[r2SCAN] titanium disulphide (P4₂/mnm, No. 136), at p = 6 GPa: lattice parameter a = 5.749 Å, c-axis lattice parameter = 3.361 Å, ρ = 3.348 g cm⁻³, average nearest-neighbor distance = 2.340 Å, shortest S–neighbor distance in the first coordination shell = 2.340 Å, maximum first-shell bond length around sulfur = 2.437 Å [measured: TiS2 (CdI2 type, P-3m1) at ambient pressure: density 3.242 g/cm³ (single crystal, measured density)]
[PBE] calcium wolframate (I4₁/a, No. 88): lattice parameter a = 5.305 Å, c-axis lattice parameter = 11.523 Å [measured: a = 5.242, c = 11.372 Å (scheelite, 298 K, X-ray diffraction)]
[r2SCAN] Pt3Ag5 (P4/mmm), Mg substituting for Ag (site 2 of 3), 1 in 20: lattice parameter a = 2.820 Å, c-axis lattice parameter = 16.50 Å, mean dopant-site bond length (CN = 12) = 2.860 Å, ΔV_atom/V_atom = -0.085 %
[r2SCAN+D4] uranium diarsenide (P4/nmm, No. 129): lattice parameter a = 3.973 Å, c-axis lattice parameter = 8.214 Å [measured: a = 3.962, c = 8.134 Å]
[PBE+U] Sr2TiCrO6 (P1): lattice parameter a = 3.925 Å, b-axis lattice constant = 3.930 Å, c-axis lattice parameter = 7.769 Å
[r2SCAN] Ti₄RuPd (P4/mmm, No. 123): lattice parameter a = 3.081 Å, c-axis lattice parameter = 9.816 Å, ρ = 7.108 g cm⁻³, average nearest-neighbor distance = 2.691 Å
[r2SCAN] Sc₂HfS₄ (Cmmm, No. 65): lattice parameter a = 7.386 Å, b-axis lattice constant = 10.27 Å, c-axis lattice parameter = 3.638 Å, ρ = 4.774 g cm⁻³, average nearest-neighbor distance = 2.574 Å
[HSE06] CdZnSi2SbP3 (P1), at 8 GPa: lattice parameter a = 5.505 Å, b-axis lattice constant = 5.594 Å, c-axis lattice parameter = 6.490 Å, ρ = 4.600 g cm⁻³, average nearest-neighbor distance = 2.285 Å, shortest Si–neighbor distance in the first coordination shell = 2.204 Å
[r2SCAN] V3Cr3Ge2 (R32), -0.8% biaxial strain in the (0001) plane: lattice parameter a = 6.493 Å, c-axis lattice parameter = 8.082 Å, ρ = 7.665 g cm⁻³, average nearest-neighbor distance = 2.374 Å, shortest Cr–neighbor distance in the first coordination shell = 2.308 Å, maximum first-shell bond length around chromium = 2.855 Å
[r2SCAN] In4Ga2As3Sb3 (Pm): lattice parameter a = 7.582 Å, b-axis lattice constant = 4.377 Å, c-axis lattice parameter = 10.76 Å
[r2SCAN] K₂PbGeBr₆ (R3, No. 146), at p = 3 GPa: lattice parameter a = 7.882 Å, c-axis lattice parameter = 17.47 Å, ρ = 4.440 g cm⁻³, average nearest-neighbor distance = 2.827 Å
[PBEsol] CoPt₄ (I4/mmm, No. 139), +1.6% (001) biaxial strain: lattice parameter a = 2.764 Å, c-axis lattice parameter = 18.79 Å, ρ = 19.41 g cm⁻³, average nearest-neighbor distance = 2.665 Å, shortest Co–neighbor distance in the first coordination shell = 2.599 Å, maximum first-shell bond length around cobalt = 2.764 Å
[r2SCAN] Sc5Sb4S (Immm), -0.8% uniaxial strain along [010]: lattice parameter a = 4.051 Å, b-axis lattice constant = 5.751 Å, c-axis lattice parameter = 20.48 Å, ρ = 5.177 g cm⁻³, average nearest-neighbor distance = 2.836 Å, shortest Sb–neighbor distance in the first coordination shell = 2.876 Å
[r2SCAN] SrCaCl2Br2 (P-1): lattice parameter a = 7.304 Å, b-axis lattice constant = 7.324 Å, c-axis lattice parameter = 7.906 Å, ρ = 3.240 g cm⁻³, average nearest-neighbor distance = 2.867 Å
[r2SCAN] BaTiO3 (C2221), Sr substituting for Ba (site 1 of 2), 1 in 6: lattice parameter a = 5.736 Å, b-axis lattice constant = 9.878 Å, c-axis lattice parameter = 13.94 Å, mean dopant-site bond length (CN = 12) = 2.851 Å, ΔV_atom/V_atom = -1.177 %
[HSE06] Cd₂GeSe₄ (I4̄, No. 82), S_{Se}, 1/20 substitution: lattice parameter a = 5.741 Å, c-axis lattice parameter = 11.58 Å, mean dopant-site bond length (CN = 3) = 2.464 Å, ΔV_atom/V_atom = -0.561 %
[r2SCAN] Ge₂SnSi₃C₆ (P1, No. 1): lattice parameter a = 5.599 Å, b-axis lattice constant = 5.603 Å, c-axis lattice parameter = 5.702 Å, ρ = 4.781 g cm⁻³, average nearest-neighbor distance = 1.796 Å
[r2SCAN] scandium oxide fluoride (Fddd, No. 70), Ti_{Sc}, 1/8 substitution: lattice parameter a = 6.876 Å, b-axis lattice constant = 8.063 Å, c-axis lattice parameter = 9.936 Å, mean dopant-site bond length (CN = 6) = 2.049 Å, ΔV_atom/V_atom = -1.092 %
[r2SCANh] dipotassium disilicate (Cc, No. 9): lattice parameter a = 16.434 Å, b-axis lattice constant = 11.242 Å, c-axis lattice parameter = 9.946 Å, ∠(a, c) = 116.24 degrees
[r2SCAN+D4] scheelite-type lead tungsten oxide (I4₁/a, No. 88): lattice parameter a = 5.483 Å, c-axis lattice parameter = 12.008 Å [measured: a = 5.445, c = 12.05 Å (diffraction)]
[HSE06+D3] tetragonal barium dioxide (I4/mmm, No. 139): lattice parameter a = 3.764 Å, c-axis lattice parameter = 6.763 Å [measured: a = 3.79 Å (C11)]
[r2SCAN] NbMoCN (R3m), at 5 GPa: lattice parameter a = 3.116 Å, c-axis lattice parameter = 15.18 Å, ρ = 8.385 g cm⁻³, average nearest-neighbor distance = 2.132 Å, shortest C–neighbor distance in the first coordination shell = 2.072 Å, maximum first-shell bond length around carbon = 2.180 Å
[revPBE+D3] niobium(V) fluoride (C2/m, No. 12): lattice parameter a = 9.846 Å, b-axis lattice constant = 14.757 Å, c-axis lattice parameter = 5.280 Å, ∠(a, c) = 95.47 degrees [measured: a = 9.486, b = 14.297, c = 4.989 Å (single crystal, 100 K, single-crystal XRD, on the paper's own axes)]
[r2SCAN] V6Mo3Al2Zn (Immm): lattice parameter a = 4.291 Å, b-axis lattice constant = 6.117 Å, c-axis lattice parameter = 12.85 Å, ρ = 7.018 g cm⁻³, average nearest-neighbor distance = 2.621 Å